Calculated properties

Compound  Space group  System  Method  Remark  Result  experimental value
TiTe2 (0001)/Cu2O (111)  -  -  r²SCAN+rVV10 with HSE06 band edges  this method failed a lab check: a barrier's change between two metals on one substrate  electron Schottky barrier 1.15 eV; hole Schottky barrier 0.803 eV  -
Ba2InGaO5 (barium indium gallium oxide)  Imma  Mg incorporated on the In sublattice (MgIn)  r²SCAN with HSE06 band edges  further charges may be stable  number of unpaired electrons (q = 0) 1; number of unpaired electrons (q = -1) 0.00  -
Y6GeTe5  C2/m  -  r²SCAN+rVV10  metallic, and in good metals electrons carry most of the heat  bulk-to-shear modulus ratio 1.83; longitudinal speed of sound 4.32 km/s; transverse acoustic velocity 2.43 km/s; mean sound speed 2.71 km/s; Debye temperature 264 K; minimum phonon thermal conductivity 0.55 W/mK  -
ordered CuIn0.5Ga0.5Te2  Amm2  -  r²SCAN  doubtful: the gap is so narrow that the bands may be crossed or inverted  theoretical electronic band gap 0.0 eV  CuIn0.5Ga0.5Te2 (alloy, I-42d): band gap 1.27 eV (film, optical absorption)
alpha-LaB3O6  -  Be incorporated on the B sublattice (BeB), site 4e at 0 0.78 0.25, in the growth that favours it most  r²SCAN with HSE06 band edges  further charges may be stable  defect formation energy at mid-gap -1.04 eV  -
Ba1 F4 Ge1 O1  Pbcm  Al incorporated on the Ge sublattice (AlGe)  r²SCAN with HSE06 band edges  further charges may be stable  ε(1−/0) − E_v 2.12 eV; E_c − ε(1−/0) 4.15 eV  -
MgAl2O4 (magnesium aluminum oxide)  P3m1  -  r²SCAN  -  mean atoms-in-molecules (AIM) basin volume for Mg 4.7 Å³; mean atoms-in-molecules (AIM) basin volume for Al 3.3 Å³; mean atoms-in-molecules (AIM) basin volume for O 13.6 Å³  -
Fm-3m Cu(111) on P63/mmc WSe2(0001)  -  -  r²SCAN+rVV10  this method failed a lab check: work of separation  work of separation 0.80 J/m2  -